Simulation summary

According to PBE0, KSc(SO4)2 in C2/m has an average volume per atom of 15 Å^3/atom.
At the PET-OMAD-S (machine-learned potential) level, calcite-type aluminium orthoborate shows an average volume per atom of 8 Å^3/atom. As measured, it has a volume of 7.91 Å³/atom (diffraction).
At the r2SCAN+rVV10 level, VMn2LiO6 in R3 shows an average volume per atom of 10 Å^3/atom.
According to PET-OMat-S+D3(BJ) (machine-learned potential), zirconium pentatelluride in Cmcm has an average volume per atom of 32 Å^3/atom.